| Element | First ionization energy (kJ/mol) |
|---|---|
| uranium | 598 |
| rhenium | 756 |
| potassium | 419 |
| Bk | 598 |
| hydrogen | 1312 |
| manganese | 717 |